Computed values

MoRu5TaW [Cm] was studied in DFT (r2SCAN), where its E_form equals -0.08 eV/atom.
Within DFT (r2SCAN), Li3N3U [I4mm] is found to have an E_form of -0.96 eV/atom.
Pd3P2S8 (palladium thiophosphate) [P-3m1] was studied in revTPSS, where its E_form equals -0.28 eV/atom.
CoLa2Sn [R3m] was studied in PET-OMat-S (machine-learned potential), where its E_form equals -0.30 eV/atom.
Experiment gives YAu2 (I4/mmm) a formation enthalpy of -253.8 kJ/mol (high-temperature direct synthesis calorimetry). Within rVV10, YAu2 [I4/mmm] is found to have an E_form of -0.89 eV/atom.
Within SCAN, Mn5O12Si3 [Ia-3d] is found to have an E_form of -2.43 eV/atom.
La2AlTe [Cmcm] was studied in hybrid DFT (HSE06), where its E_form equals -1.15 eV/atom.
Be3CdSe2Te2 [C2] was studied in DFT (r2SCAN), where its E_form equals -0.63 eV/atom.
Pt3Rh2Se10 [C2/m] was studied in r2SCAN+rVV10, where its E_form equals -0.46 eV/atom.
Within DFT (r2SCAN), PmDyV2O8 [I-4m2] is found to have an E_form of -3.29 eV/atom.
Within DFT-PBEsol, BaBiFSe2 [P4/nmm] is found to have an E_form of -1.73 eV/atom.
Within vdW-DF-cx, Au2LaSi2 [I4/mmm] is found to have an E_form of -0.70 eV/atom.
Within r2SCAN+U, NbO4V [C2/m] is found to have an E_form of -2.83 eV/atom.
Within DFT (r2SCAN), As2Au2Ba [P21/m] is found to have an E_form of -0.62 eV/atom.
Mo2BC [Cmcm] was studied in DFT (r2SCAN), where its E_form equals -0.28 eV/atom.
Measurements on Li2O (Fm-3m) find a formation enthalpy of -598 kJ/mol (298 K, Kubaschewski thermochemical tables). Li2O [Fm-3m] was studied in DFT-PBEsol, where its E_form equals -1.87 eV/atom.
Within PET-OMat-S (machine-learned potential), Cd2Si2PAs3 [Cm] (P1 order with 50% unlike pairs) is found to have an E_form of -0.05 eV/atom.
Within r2SCAN+U, NiAl2GeO6 [R3] is found to have an E_form of -2.51 eV/atom.
Within DFT (r2SCAN), In7Sc [Fm-3m] is found to have an E_form of -0.15 eV/atom.
Within DFT-PBEsol, Ca3Nb4O12Ta2 [Pmm2] is found to have an E_form of -2.79 eV/atom.
KAgB2Cl8 [R-3] was studied in DFT (r2SCAN), where its E_form equals -1.23 eV/atom.
NiSnZr4 [I422] was studied in DFT (r2SCAN), where its E_form equals -0.33 eV/atom.
Within r2SCAN+U, MnNbO6Sr2 [I4/m] is found to have an E_form of -3.01 eV/atom.
When NaVO3 (C2/c) is measured, the formation enthalpy is -1145.8 kJ/mol (298 K). Within PBE+D3, alpha-sodium vanadium trioxide [C2/c] is found to have an E_form of -2.32 eV/atom.